triclinic B10Mn3 [P-1] was studied in r²SCAN, where its maximum magnetic moment on an individual atom equals 0.92 Bohr magnetons, its volume magnetization μ0M equals 0.00 T and its unsigned degree of spin polarisation at EF equals 0.0 %.
Within r2SCAN+rVV10, orthorhombic O4TcY2 [Cmce] is found to have a maximum magnetic moment on an individual atom of 1.52 Bohr magnetons, a volume magnetization μ0M of 0.00 T and an energy of the lowest non-ferromagnetic order relative to the ferromagnetic state of -298 meV per magnetic atom.
Within r²SCAN, orthorhombic Co2NiO9Sr4 [Imm2] is found to have a maximum magnetic moment on an individual atom of 1.86 Bohr magnetons, a volume magnetization μ0M of 0.00 T and an energy of the lowest non-ferromagnetic order relative to the ferromagnetic state of -2 meV per magnetic atom.
Within r²SCAN, trigonal AsMn2NaS [P3m1] is found to have a maximum magnetic moment on an individual atom of 4.01 Bohr magnetons, a volume magnetization μ0M of 0.00 T and an energy of the lowest non-ferromagnetic order relative to the ferromagnetic state of -319 meV per magnetic atom.
Within r2SCAN+U, ScVCl2F4 [P1] (remark: the magnetic order is undecided) is found to have a maximum magnetic moment on an individual atom of 1.53 Bohr magnetons, a volume magnetization μ0M of 0.18 T and an energy of the lowest non-ferromagnetic order relative to the ferromagnetic state of 0.0 meV per magnetic atom.
orthorhombic Ba2NSnSr [Imma] was studied in r2SCAN+rVV10 (remark: the magnetic order is undecided), where its maximum magnetic moment on an individual atom equals 0.30 Bohr magnetons, its volume magnetization μ0M equals 0.06 T, its unsigned degree of spin polarisation at EF equals 72 % and its energy of the lowest non-ferromagnetic order relative to the ferromagnetic state equals 0.5 meV per magnetic atom.
Within r2SCAN+U+rVV10, Cs2LiMnCl6 [C2/m] (remark: the magnetic order is undecided) is found to have a maximum magnetic moment on an individual atom of 3.77 Bohr magnetons, a volume magnetization μ0M of 0.18 T and an energy of the lowest non-ferromagnetic order relative to the ferromagnetic state of 0.0 meV per magnetic atom.
TiCl3 [Fddd] was studied in r2SCAN+U+rVV10, where its maximum magnetic moment on an individual atom equals 0.82 Bohr magnetons, its volume magnetization μ0M equals 0.00 T and its energy of the lowest non-ferromagnetic order relative to the ferromagnetic state equals -4 meV per magnetic atom.
Within GGA-PBEsol, LaScSb [I4/mmm] (remark: the magnetic order is undecided) is found to have a maximum magnetic moment on an individual atom of 0.25 Bohr magnetons, a volume magnetization μ0M of 0.06 T, an unsigned degree of spin polarisation at EF of 17 % and an energy of the lowest non-ferromagnetic order relative to the ferromagnetic state of 0.0 meV per magnetic atom.
Within GGA-PBE, orthorhombic F4Li2Mn [Cmmm] is found to have a maximum magnetic moment on an individual atom of 4.10 Bohr magnetons, a volume magnetization μ0M of 0.00 T and an energy of the lowest non-ferromagnetic order relative to the ferromagnetic state of -13 meV per magnetic atom.
KCrTiF6 [P4mm] was studied in r2SCAN+U, where its maximum magnetic moment on an individual atom equals 3.15 Bohr magnetons, its volume magnetization μ0M equals 0.00 T and its energy of the lowest non-ferromagnetic order relative to the ferromagnetic state equals -12 meV per magnetic atom.
MgCoTe2 [I-42d] was studied in r2SCAN+rVV10, where its maximum magnetic moment on an individual atom equals 2.29 Bohr magnetons, its volume magnetization μ0M equals 0.00 T and its energy of the lowest non-ferromagnetic order relative to the ferromagnetic state equals -105 meV per magnetic atom.
orthorhombic CuKMn3Se4 [Cmme] was studied in GGA-PBE, where its maximum magnetic moment on an individual atom equals 3.62 Bohr magnetons, its volume magnetization μ0M equals 0.00 T and its energy of the lowest non-ferromagnetic order relative to the ferromagnetic state equals -536 meV per magnetic atom.
Within r2SCAN+rVV10, monoclinic CuSO4·H2O [C2/c] (remark: the magnetic order is undecided) is found to have a maximum magnetic moment on an individual atom of 0.72 Bohr magnetons, a volume magnetization μ0M of 0.00 T and an energy of the lowest non-ferromagnetic order relative to the ferromagnetic state of 0.0 meV per magnetic atom.
tetragonal F13K3V4 [I4/mmm] was studied in r2SCAN+U, where its maximum magnetic moment on an individual atom equals 2.20 Bohr magnetons, its volume magnetization μ0M equals 0.00 T and its energy of the lowest non-ferromagnetic order relative to the ferromagnetic state equals -20 meV per magnetic atom.
Experiment gives MnO2 (P42/mnm) an ordered moment of 2.34 μB (for Mn). Within r2SCAN+U+rVV10, β-manganese(IV) oxide [P42/mnm] is found to have a maximum magnetic moment on an individual atom of 2.51 Bohr magnetons, a volume magnetization μ0M of 0.00 T and an energy of the lowest non-ferromagnetic order relative to the ferromagnetic state of -33 meV per magnetic atom.
Within r²SCAN, orthorhombic FeSiW [Cmcm] is found to have a maximum magnetic moment on an individual atom of 1.68 Bohr magnetons, a volume magnetization μ0M of 0.00 T, an unsigned degree of spin polarisation at EF of 0.0 % and an energy of the lowest non-ferromagnetic order relative to the ferromagnetic state of -7 meV per magnetic atom.
trigonal CuMnO6V [P3] was studied in r²SCAN, where its maximum magnetic moment on an individual atom equals 2.18 Bohr magnetons, its volume magnetization μ0M equals 0.14 T and its energy of the lowest non-ferromagnetic order relative to the ferromagnetic state equals -188 meV per magnetic atom.
Within r²SCAN, cubic CoMnRhSc [F-43m] is found to have a maximum magnetic moment on an individual atom of 3.65 Bohr magnetons, a volume magnetization μ0M of 0.92 T, an unsigned degree of spin polarisation at EF of 30 % and an energy of the lowest non-ferromagnetic order relative to the ferromagnetic state of 62 meV per magnetic atom.
orthorhombic CuGaLa2Si [Imm2] was studied in r²SCAN (remark: the magnetic order is undecided), where its maximum magnetic moment on an individual atom equals 0.15 Bohr magnetons, its volume magnetization μ0M equals 0.09 T, its unsigned degree of spin polarisation at EF equals 21 % and its energy of the lowest non-ferromagnetic order relative to the ferromagnetic state equals 10 meV per magnetic atom.
BaCa2LaSi2 [P4/nmm] was studied in GGA-PBE, where its maximum magnetic moment on an individual atom equals 0.18 Bohr magnetons, its volume magnetization μ0M equals 0.05 T, its unsigned degree of spin polarisation at EF equals 45 % and its energy of the lowest non-ferromagnetic order relative to the ferromagnetic state equals 5 meV per magnetic atom.
When Cu3Fe4LaO12 (Im-3) is measured, the ordered moment is 4.03 μB (for Fe, 50 K, neutron powder diffraction). Within r²SCAN, A-site-ordered perovskite Cu3Fe4LaO12 is found to have a maximum magnetic moment on an individual atom of 3.37 Bohr magnetons, a volume magnetization μ0M of 0.82 T, an unsigned degree of spin polarisation at EF of 92 % and an energy of the lowest non-ferromagnetic order relative to the ferromagnetic state of 19 meV per magnetic atom.
Within r²SCAN, Na3MnPO [P4/nmm] is found to have a maximum magnetic moment on an individual atom of 3.80 Bohr magnetons, a volume magnetization μ0M of 0.00 T and an energy of the lowest non-ferromagnetic order relative to the ferromagnetic state of -542 meV per magnetic atom.
Within r2SCAN+rVV10, LiCoSe2 [I-42d] is found to have a maximum magnetic moment on an individual atom of 2.15 Bohr magnetons, a volume magnetization μ0M of 0.00 T, an unsigned degree of spin polarisation at EF of 0.0 % and an energy of the lowest non-ferromagnetic order relative to the ferromagnetic state of -102.3 meV per magnetic atom.